FeB$_3$ (P2$_1$/m) (double counting: fixed, bands: pbesol, kelvin: 600) was studied in PBEsol+DMFT at 600 K with a fixed double counting, paramagnetic, where its E$_g$ (DMFT, paramagnetic) equals 0.0 eV, its DMFT mass enhancement 1/Z equals 1.53, its γ$_{DMFT}$ per f.u. equals 5.5 mJ/(mol K²), its max. long-lived local moment m$_z$ (DMFT, PM phase) equals 0.24 Bohr magnetons and its largest unscreened (instantaneous) local moment along one axis within DMFT equals 1.67 Bohr magnetons.

C$_{18}$H$_{10}$Br$_2$N$_2$O$_4$ (P2$_1$/c) was studied in PET-MAD-S 1.6+D3(BJ) (machine-learned potential) (remark: doubtful: the cell's symmetry or starting geometry may have kept it from a lower structure), where its lowest optical phonon frequency at Γ (imaginary shown as negative) equals 25.22 cm⁻¹.

Sr$_2$CaTi$_3$O$_9$ (Pm) was studied in r2SCAN, where its nearest-neighbour Ti–O distance equals 1.86 Å, its nearest-neighbour Ca–O distance equals 2.41 Å and its nearest-neighbour Sr–O distance equals 2.48 Å.

Within r²SCAN+rVV10, Cs$_2$PuSe$_2$Cl$_2$ (I4/mmm) is found to have an E_above_hull of 99 meV per atom, an E$_{coh}$ of 3.85 eV/atom, a volumetric mass density of 4.69 g/cm³ and a formation energy with SOC of -1.962 eV/atom.

Cu$_2$ZnGeTe$_3$S (Cm) was studied in r²SCAN+SOC (remark: The undoped crystal's own electrons and holes change the coefficient by 10 μV/K or more up to 10¹⁹ per cm³ at 300 K, up to 10²⁰ at 600 K and up to 10²⁰ at 900 K, and the second set's often at heavier doping and lower temperature too. Those values, of which some even have their sign reversed, hang on the overlap, and on giving electrons and holes the same relaxation time. r2SCAN can close a real gap. HSE06 gives these bands a gap of 0.41 eV), where its thermopower S (undoped, T = 300 K) equals 1 uV/K, its thermopower S (undoped, T = 600 K) equals -10 uV/K and its thermopower S (undoped, T = 900 K) equals -10 uV/K.

Within PET-OMAD-S (machine-learned potential), Hf3Zr3PdSb2 (P-62m) (+4.5% biaxial strain in the (0001) plane) is found to have a volume per atom of 21.9 Å3/atom.

Holes in Sc$_2$TiO$_5$ (Cmc2$_1$) was studied in HSE06+SOC, where its Seebeck coefficient at 900 K and a carrier concentration of 1e+18 cm⁻³ equals 797 uV/K, its Seebeck coefficient at 900 K and a carrier concentration of 1e+19 cm⁻³ equals 599 uV/K, its Seebeck coefficient at 900 K and a carrier concentration of 1e+20 cm⁻³ equals 402 uV/K and its Seebeck coefficient at 900 K and a carrier concentration of 1e+21 cm⁻³ equals 216 uV/K.

In the lab, YSF (P63/mmc) shows a volume of 19.88 Å³/atom (diffraction). YSF (P4/nmm) was studied in PBEsol, where its volume per atom equals 18.7 Å3/atom.